First-principles data

compound  space group  system  functional  remark  result  experiment
monoclinic europium(II) iodide  -  -  r²SCAN+rVV10  -  1D u_rms(Eu) at 298 K 0.137 Å; 1D u_rms(I) at 298 K 0.148 Å  -
Cs3Sb2Br9  P-3m1  -  r²SCAN+rVV10  -  atomic volume 36.6 A^3/atom  volume 37.80 Å³/atom (diffraction)
KSmSe4  P4/nbm  -  HSE06 hybrid DFT  4f levels left out  theoretical electronic band gap 1.28 eV  -
Y2RhSe  Cmcm  -  r2SCAN meta-GGA  -  elastic tensor component C11 126 GPa; elastic tensor component C12 47.0 GPa; elastic tensor component C13 80.8 GPa; elastic tensor component C22 149 GPa; elastic tensor component C23 61.7 GPa; elastic tensor component C33 119 GPa  -
Nb2W3Mo4  P-3m1  biaxially strained by +1% in the (0001) plane  optB88-vdW  -  D(E) averaged from about 0.2 eV below to about 0.2 eV above E_F 0.542 states/eV per atom  -
Sc3CoPt2  P4/mmm  -  vdW-DF-C09  -  magnetic moment 0.06 μB per atom  -
A15 Cr3Ir  -  (100) face, outermost layer half a plane of Cr, subsurface Cr2Ir  r2SCAN meta-GGA  -  mean of the two principal surface stresses (tension positive) -0.4 N/m  -
Ca2ZnSbP  P2_1/m  Sb-121 Moessbauer spectrometry  r²SCAN+rVV10  -  isomeric shift of Sb referred to InSb 1.20 mm/s; nuclear quadrupole coupling constant of antimony 1.79 mm/s; principal component of the electric field gradient at the antimony site -4.07 ×10²¹ V/m²; EFG asymmetry (Sb) 0.80  -